With r²SCAN, we obtain for alpha-SnSe [No. 62] an elastic stiffness coefficient c33 of 27.4 GPa, an elastic stiffness coefficient c44 of 29.2 GPa and an elastic stiffness coefficient c66 of 15.5 GPa. With r²SCAN+D4, we obtain for TiFe [Pm-3m] an elastic stiffness coefficient c33 of 430 GPa, an elastic stiffness coefficient c44 of 94.2 GPa and an elastic stiffness coefficient c66 of 94.2 GPa. As measured, it has a C44 of 74.9 GPa (B2 (CsCl type), ultrasonic resonance and velocity). With PBEsol, we obtain for InNiSn [P4/nmm] an elastic stiffness coefficient c33 of 197.8 GPa, an elastic stiffness coefficient c44 of 38.55 GPa, a direction-averaged ωp of 5.486 eV, a free-carrier plasma energy in the ab plane of 5.885 eV, a Drude plasma frequency for light polarized along c of 4.585 eV and a ⟨ρλ⟩ (orientational average) of 13.04 10⁻¹⁶ Ω m². Calculations on PdH [No. 225] with PBE yield an elastic stiffness coefficient c33 of 199 GPa, an elastic stiffness coefficient c44 of 60.2 GPa and an elastic stiffness coefficient c66 of 60.2 GPa.